DFT results

CuAgSr$_{2}$O$_{4}$ [P4/mmm] / r2SCAN / bulk modulus: 112 GPa
C$_{14}$H$_{20}$N$_{2}$NiO$_{8}$S$_{2}$ [P$\bar{1}$] / r2SCAN+rVV10 shifted to the HSE06 gap / direct absorption edge (α = 1 μm⁻¹): 4.22 eV / theoretical energy difference ΔE (absorption onset minus band gap): 0.30 eV / direct absorption edge (α = 10 μm⁻¹): 4.40 eV / coefficient of direct absorption for 589 nm light: 0.00 per μm / ideal PCE at 0.5 μm absorber thickness (direct transitions only): 0.0 %
Ru$_{3}$CrTa$_{4}$ [P4/mmm] / r2SCAN / net spin moment μ$_{S}$ from a spin-orbit calculation: 0.47 μB per formula unit
AlAgLa [Imm2] / r2SCAN / elastic constant C$_{44}$: 24.3 GPa / elastic constant C$_{55}$: 41.1 GPa / elastic constant C$_{66}$: 18.4 GPa
BaAuNpTe3 [Cmcm] / r2SCAN+rVV10 / highest spin moment in any atom-centred sphere: 3.84 μB / avg. spin splitting (VBM − 1 eV to VBM): 0.092 eV / mean spin splitting ⟨ΔE$_{s}$⟩ of the empty bands (lowest 1 eV): 0.065 eV
Ag$_{2}$PdTi [P4mm] / r2SCAN / average atomic basin volume of titanium from Bader analysis: 11.2 Å³ / average atomic basin volume of palladium from Bader analysis: 18.6 Å³ / average atomic basin volume of silver from Bader analysis: 18.1 Å³
MoV$_{2}$Te$_{6}$ [C2/m], uniaxial [010] strain of -2.25% / PBEsol+DMFT / largest screened d-shell local moment in the paramagnetic phase: 0.295 μB / maximum equal-time d-shell moment: 1.929 μB / ratio of the quasiparticle effective mass to the band mass: 1.224
TiSn$_{2}$O$_{4}$ [P4$_{2}$/mbc], (001) in-plane biaxial strain of +4.5%, no out-of-plane cell relaxation / PBE0 / theoretical minimum vertical band gap: 3.027 eV [expt.: TiSn2O4 (P42/mbc): optical gap 1.5 eV (roughly, the onset of the photovoltage, at an unstated temperature, by surface photovoltage spectroscopy, on a powder)]
SnMnIr$_{2}$ [Pmmm] / r2SCAN / shear modulus μ: 91 GPa / elastic modulus: 239 GPa
tetragonal SeO$_{2}$(100) covered by hexagonal Re(10$\bar{1}$1) / r2SCAN+rVV10 (remark: this method failed a lab check: work of separation) / work of separation W$_{sep}$: 3.82 J/m²
MoW$_{3}$S$_{8}$ [Imm2], (010) in-plane biaxial strain of -3%, no out-of-plane cell relaxation / rev-vdW-DF2 / theoretical minimum vertical band gap: 1.336 eV [expt.: Mo0.25W0.75S2 (alloy, P63/mmc): optical gap 1.9 eV (1 layer, reflectance contrast at room temperature)]
C$_{17}$H$_{6}$F$_{4}$I$_{2}$N$_{2}$O [P$\bar{1}$] / r2SCAN+rVV10 / minimum carbon–hydrogen bond distance d$_{min}$: 1.08 Å / minimum carbon–oxygen bond distance d$_{min}$: 1.22 Å / minimum carbon–nitrogen bond distance d$_{min}$: 1.32 Å / minimum carbon–fluorine bond distance d$_{min}$: 1.33 Å / NN C–C separation: 1.38 Å / minimum carbon–iodine bond distance d$_{min}$: 2.08 Å
WTiN [I4$_{1}$md], (1 1 0) slab, slab thickness = 7.4 Å / LDA / work function: 3.90 eV
Z phase (CrTaN), biaxially strained by +1.5% in the (001) plane / optB88-vdW / lowest Γ-point phonon frequency excluding acoustic modes (imaginary reported as negative): 103.9 cm-1
Zr$_{3}$Tl$_{2}$S$_{6}$ [C2/m] / HSE06 / bandgap calculated with spin–orbit coupling (SOC): 0.00 eV
ZnCd$_{2}$SeTe$_{2}$ [Cm] / r2SCAN / lowest Γ-point phonon frequency excluding acoustic modes (imaginary reported as negative): 40.01 cm-1 / lattice thermal conductivity (κ$_{xx}$ + κ$_{yy}$ + κ$_{zz}$)/3 at 300 K: 4.925 W/(m·K) / κ$_{l}$,avg (300 K, no isotope scattering): 5.004 W/(m·K)
SrO$_{3}$ [Aea2] / r2SCAN / elastic constant C$_{11}$: 74.3 GPa / elastic constant C$_{12}$: 72.7 GPa / elastic constant C$_{13}$: 43.9 GPa / elastic constant C$_{22}$: 110 GPa / elastic constant C$_{23}$: 57.4 GPa / elastic constant C$_{33}$: 89.6 GPa
VCaGe$_{3}$ [P6$_{3}$/mmc], (11$\bar{2}$0) slab, slab thickness = 6.1 Å / SevenNet-0 (machine-learned potential) / E$_{surf}$: 0.97 J/m²
hexagonal Ga$_{2}$S$_{3}$, (0001) in-plane biaxial strain of +2%, no out-of-plane cell relaxation / r2SCAN / total (electronic + ionic) dielectric constant: 9.3 [expt.: unstrained Ga2S3 (γ, F-43m): static permittivity 7.5 (298 K, infrared reflectivity)]
Ag$_{4}$Ge$_{2}$S$_{4}$TeSe [Cm] / r2SCAN / theoretical band gap: 0.81 eV
NbW2TiC4 [Cmm2] / HSE06 / average DOS within approximately ±0.2 eV of the Fermi level: 0.383 states/eV per atom
CsRbNa2SeTe [P4mm] / PBEsol / ε$_{∞}$ (isotropic average): 4.279 / directionally averaged long-wavelength refractive index: 2.069 / optical birefringence (extraordinary minus ordinary): -0.010
CrLaSbO$_{6}$ [Cc], absolute temperature 600 K / r2SCAN+U / frequency below which phonons contribute 50% of κ$_{L}$: 60 cm-1 / frequency below which phonons contribute 90% of κ$_{L}$: 222 cm-1
Zr3Se2Te4 [P-3m1] / optB88-vdW / average DOS within approximately ±0.2 eV of the Fermi level: 0.295 states/eV per atom
BaGa2Te4 [I422] / r2SCAN+rVV10 / ratio of bulk modulus to shear modulus: 1.62 / longitudinal sound velocity: 3.02 km/s / v$_{t}$: 1.76 km/s / mean sound velocity v$_{m}$: 1.95 km/s / Debye temperature T$_{D}$: 178 K / theoretical minimum κ$_{L}$: 0.34 W/(m·K)
Nb$_{4}$GeC$_{2}$S [P$\bar{6}$m2] / r2SCAN / hyperbolic bandwidth: 0.00 eV / ⟨ε$_{2}$^inter⟩ (800–2500 nm): 45
Ir$_{3}$Ba$_{2}$O$_{9}$ [I23] / r2SCAN / V/N: 15.1 A^3/atom
TiZrO$_{4}$ [P2/c], (0 1 1) slab / r2SCAN / surface ionisation energy: 7.50 eV
Zn$_{2}$MgP$_{2}$ [P$\bar{3}$m1], (11$\bar{2}$0) slab, slab thickness = 3.9 Å / HSE06+BSE / ground-state direct-exciton binding energy: 0.601 eV / lowest optically allowed excitonic transition energy: 1.567 eV
Hg3ZnTe4 [R3m] / GAM / V/N: 37.5 A^3/atom
Hf4ZrBN4 [I4/m] / revTPSS / V/N: 12.0 A^3/atom
Cs2TeI6 [Fm-3m], holes / HSE06+SOC / maximum S²σ/τ at 300 K: 15 ×10¹⁰ W/(m K² s) / maximum S²σ/τ at 600 K: 23 ×10¹⁰ W/(m K² s) / maximum S²σ/τ at 900 K: 26 ×10¹⁰ W/(m K² s)